Computed values

Rb2CoO3 (No. 12) by r²SCAN+rVV10 => mass density 4.05 g/cm^3, atomisation energy per atom 4.02 eV atom⁻¹
ScBC (No. 187), compare: mixture by BEEF-vdW against the same mixture => BEEF-vdW energy relative to the mixture of competing phases 22 meV per atom
RbZn4As3 (No. 166) by r2SCAN meta-GGA => mass density 5.26 g/cm^3, energy relative to competing phases 20 meV per atom, atomisation energy per atom 2.28 eV atom⁻¹
SrMg2N2 (No. 164), ε_biax = -0.8% in the (0001) plane by r2SCAN meta-GGA => directionally averaged hole effective mass (harmonic mean) 0.555 m₀, strain energy 1.432 meV per atom, avg. in-plane stress (+ = tension) -1.897 GPa
LiCuAl6 (No. 225) by r2SCAN meta-GGA => volume 15.3 Å3/atom
Y3C4Br2 (No. 12) by r²SCAN+rVV10 => E_form -0.97 eV atom⁻¹
AlBP2 (R3m), -2% uniaxial strain along [11-20] by DFT (PBEsol) => lowest zone-center optical phonon frequency (negative if imaginary) 125.3 cm-1
TlAgSe (No. 189) by DFT (PBE) => volume 25.1 Å3/atom; vs measured: TlAgSe (Pnma): volume = 25.11 Å³/atom (diffraction)